Mg2PN3 [Cmc21] by DFT-r2SCAN -> volume 10.8 Å³ per atom [experimental value: volume 10.87 Å³/atom (diffraction)]
TiPb₂O₃ [Pm] by r²SCAN+U+rVV10 -> volume 16.6 Å³ per atom